Experimental results

As measured, PuFe2 (Cu2Mg type, Fd-3m, Z = 8) is found to have a unit-cell volume of 369.8 Å³. Li3P (P63/mmc, 8 atoms per cell, 167 K, diffraction) was studied experimentally, and its unit-cell volume equals 117 Å³. As measured, C9H7BrCl3N3 (P21, Z = 2, 293 K, diffraction) is found to have a unit-cell volume of 613.8 Å³. As measured, NH4H2PO4 (tetragonal, I-42d, Z = 4) is found to have a unit-cell volume of 424.7 Å³. As measured, AsSeCl3F6 (P21/c, 44 atoms per cell, diffraction) is found to have a unit-cell volume of 849.7 Å³. As measured, LuRh4B4 (CeCo4B4 type, P42/nmc, 18 atoms per cell) is found to have a unit-cell volume of 206.2 Å³. As measured, TbCo2In (Pmma, Z = 2, single crystal, 295 K, single-crystal X-ray diffraction) is found to have a unit-cell volume of 144.6 Å³. As measured, Cu2PHO5 (Pnnm, 36 atoms per cell, diffraction) is found to have a unit-cell volume of 397.5 Å³. As measured, Ba7Ru4Br2O15 (R-3m, hexagonal axes, Z = 3, diffraction) is found to have a unit-cell volume of 1538 Å³. Sr4PtO6 (R-3c, hexagonal axes, Z = 6, diffraction) was studied experimentally, and its unit-cell volume equals 977.5 Å³. As measured, PPd6 (P21/c, 28 atoms per cell, diffraction) is found to have a unit-cell volume of 412.2 Å³. As measured, K (bcc, Im-3m, 2 atoms per cell, 293 K) is found to have a unit-cell volume of 150.6 Å³. Sr3TaFe3Si2O14 (langasite, P321, Z = 1, 300 K, x-ray powder diffraction) was studied experimentally, and its unit-cell volume equals 304.3 Å³. As measured, CdCr2Se4 (spinel, Fd-3m, Z = 8) is found to have a unit-cell volume of 1244 Å³. As measured, LaP (NaCl type, Fm-3m, 8 atoms per cell) is found to have a unit-cell volume of 217.4 Å³. ZrH6C4N2Cl4 (P21/c, Z = 4, diffraction) was studied experimentally, and its unit-cell volume equals 1119 Å³.